According to HSE06@PBE, monoclinic InGa$_{2}$Al$_{3}$As$_{6}$ in Pm, no. 6 has a calculated band gap of 1.63 eV. At the hybrid DFT (HSE06) level, tetragonal ZrVF$_{6}$ in I4/mmm, no. 139 shows a calculated band gap of 2.90 eV. According to DFT (r2SCAN), cubic Ru$_{3}$Ge$_{3}$As$_{4}$ in Im$\bar{3}$m, no. 229 has a calculated band gap of 0.00 eV. According to DFT (PBEsol), orthorhombic ZrNbC in Pnma, no. 62 has a calculated band gap of 0.00 eV. According to DFT (PBE), hexagonal Ni$_{3}$GeTe$_{2}$ in P6$_{3}$/mmc, no. 194 has a calculated band gap of 0.00 eV. At the GW (G₀W₀@r2SCAN) level, monoclinic KP$_{7}$ in P2$_{1}$/m, no. 11 (start: r²SCAN) shows a calculated band gap of 2.56 eV. At the hybrid DFT (HSE06) level, La3BiS6 in Pmn21 shows a calculated band gap of 1.79 eV. At the DD-r2SCANH level, triclinic NaH$_{2}$BCO$_{5}$ in P$\bar{1}$, no. 2 shows a calculated band gap of 10.64 eV. According to hybrid DFT (HSE06), tetragonal potassium pentafluoroaluminate in P4/mmm, no. 123 has a calculated band gap of 8.78 eV. According to HSE06@PBE, monoclinic AgHgAsS$_{3}$ in Cc, no. 9 ((001)-plane biaxial strain: -4.5%) has a calculated band gap of 2.17 eV. Experimentally, unstrained AgHgAsS3 (Cc) has an optical gap of 1.9 eV (at an unstated temperature). According to r2SCAN+rVV10, Pt<sub>2</sub>K<sub>3</sub>RbC<sub>4</sub> in P-3m1, #164 has a calculated band gap of 1.08 eV. At the r2SCAN+U level, La3Co2Sb3O14 in R-3m shows a calculated band gap of 2.11 eV. At the HSE06@PBE level, rhombohedral lithium azide in R$\bar{3}$m, no. 166 shows a calculated band gap of 4.89 eV. According to GW (G₀W₀@r2SCAN), orthorhombic NaBaFeH$_{7}$ in C222$_{1}$, no. 20 has a calculated band gap of 3.36 eV. According to DFT (PBE), monoclinic Y$_{3}$ScAl$_{2}$N$_{6}$ in C2, no. 5 has a calculated band gap of 0.69 eV. At the hybrid DFT (HSE06) level, monoclinic Si$_{2}$P$_{2}$Se in Cc, no. 9 shows a calculated band gap of 1.83 eV. According to DFT (r2SCAN), cubic Na$_{2}$TlPb in Fm$\bar{3}$m, no. 225 has a calculated band gap of 0.00 eV. According to hybrid DFT (HSE06), rhombohedral KHSe in R3m, no. 160 has a calculated band gap of 3.79 eV. According to DFT (PBEsol), Ag4Na4SSeTe2 in I4mm (+3.6% biaxial (001) strain at constant perpendicular cell length) (remark: doubtful: the gap is so narrow that the bands may be crossed or inverted) has a calculated band gap of 0.06 eV. According to DFT (r2SCAN), orthorhombic PtAu$_{2}$Al$_{6}$ in Immm, no. 71 has a calculated band gap of 0.00 eV. At the hybrid DFT (HSE06) level, MgTiSb2O6 in R3m shows a calculated band gap of 4.10 eV. At the r2SCAN+rVV10 level, RbInI2 in P4/mmm shows a calculated band gap of 2.29 eV. According to optB88-vdW, AuCu3-type ScIn$_{3}$ has a calculated band gap of 0.00 eV. At the DFT (r2SCAN) level, trigonal BeAuScSe$_{3}$ in P$\bar{3}$m1, no. 164 shows a calculated band gap of 0.86 eV.